Task: estimate the HSE06 with spin-orbit coupling result for Cs$_{3}$Au$_{3}$P$_{2}$ (R$\bar{3}$m).
Answer: theoretical band-gap energy 1.70 eV

Task: estimate the HSE06 result for stannite Cu2CdSnS4 (I-42m).
Answer: theoretical band-gap energy 1.07 eV
When it is measured, the band gap is 1.38 eV (tetragonal).

Task: estimate the HSE06 result for AgInSiTe$_{4}$ (I$\bar{4}$).
Answer: theoretical band-gap energy 1.86 eV

Q: What does PBEsol give for Pt$_{2}$PdNiSi$_{4}$ (Pm) ((001) in-plane biaxial strain of -1.5%)?
A: The theoretical band-gap energy is 0.00 eV.

Q: What does HSE06 give for LaNiP (P6$_{3}$/mmc)?
A: The theoretical band-gap energy is 0.00 eV.

Q: What does LDA give for GeBiGaTe4 (R3m) (-1% biaxial strain in the (0001) plane)?
A: The theoretical band-gap energy is 0.00 eV.

Task: estimate the PBEsol result for the (110) surface of chalcopyrite MgSiAs2 (I-42d) (6.3 Å film).
Answer: theoretical band-gap energy 0.38 eV
Experimentally, bulk MgSiAs2 (I-42d) has a band gap of 1.83 eV.

Task: estimate the GW (G0W0@PBE) result for aluminum antimonide (AlSb) (F$\bar{4}$3m) ([110] axis strained by +3%, remaining dimensions unchanged).
Answer: theoretical band-gap energy 1.50 eV
As measured, unstrained AlSb (sphalerite, F-43m) has a band gap of 1.58 eV (300 K, indirect).

Task: estimate the rSCAN result for ZnCdO2 (P4/mmm).
Answer: theoretical band-gap energy 0.00 eV

Q: What does HSEsol give for RbKPdAs$_{2}$ (Cmcm)?
A: The theoretical band-gap energy is 1.51 eV.

Q: What does PBEsol give for Nb6InSn (Pm-3)?
A: The theoretical band-gap energy is 0.00 eV.

Q: What does PBE0@PBE give for silver nitrate (AgNO$_{3}$) (R$\bar{3}$c)?
A: The theoretical band-gap energy is 4.19 eV.

Q: What does revPBE+D3(BJ) give for BAlSb$_{2}$ (P$\bar{4}$m2) (remark: doubtful: the gap is so narrow that the bands may be crossed or inverted)?
A: The theoretical band-gap energy is 0.14 eV.

Q: What does HSE06 give for NbI$_{2}$Cl (C2/m)?
A: The theoretical band-gap energy is 1.10 eV.

Q: What does HSE06 give for zinc selenate (ZnSeO$_{4}$) (Pnma)?
A: The theoretical band-gap energy is 4.52 eV.

Q: What does PBE+D3(BJ) give for cubic boron nitride ((001) in-plane biaxial strain of -4.5%)?
A: The theoretical band-gap energy is 3.90 eV.
When unstrained BN (cubic, F-43m) is measured, the band gap is 6.4 eV.

Q: What does HSE06 give for CaAlGeH (P3m1)?
A: The theoretical band-gap energy is 1.01 eV.

Q: What does HSE06 give for InAlBi2 (P3m1) (on the lattice of InGaBi2)?
A: The theoretical band-gap energy is 0.00 eV.

Q: What does HSE06 give for Rb$_{2}$LiGaF$_{6}$ (Fm$\bar{3}$m)?
A: The theoretical band-gap energy is 8.85 eV.

Task: estimate the LAK result for LuTa$_{3}$O$_{9}$ (P2$_{1}$/m) ((100) in-plane biaxial strain of -1.5%).
Answer: theoretical band-gap energy 4.27 eV

Q: What does DD-RSH-CAM with spin-orbit coupling give for Li$_{2}$ThAs$_{2}$ (P$\bar{3}$m1)?
A: The theoretical band-gap energy is 1.13 eV.

Task: estimate the r²SCAN+rVV10 result for ThBeSi (P4/nmm).
Answer: theoretical band-gap energy 0.00 eV

Q: What does r2SCAN give for CrFe$_{2}$GaGe$_{2}$ (Amm2)?
A: The theoretical band-gap energy is 0.00 eV.

Task: estimate the r2SCAN result for 1:2 ordered perovskite barium magnesium niobate.
Answer: theoretical band-gap energy 3.30 eV